Calculations on brookite (TiO2) ([100] axis strained uniaxially by -0.75%) with PBEsol yield a volume of 10.6 Å³/atom. When unstrained TiO2 (Pbca) is measured, the volume is 10.72 Å³/atom (diffraction).

Calculations on Sc3SBr7 in P3m1 with r2SCAN+rVV10 yield a mean electron mass of 2.10 m_e.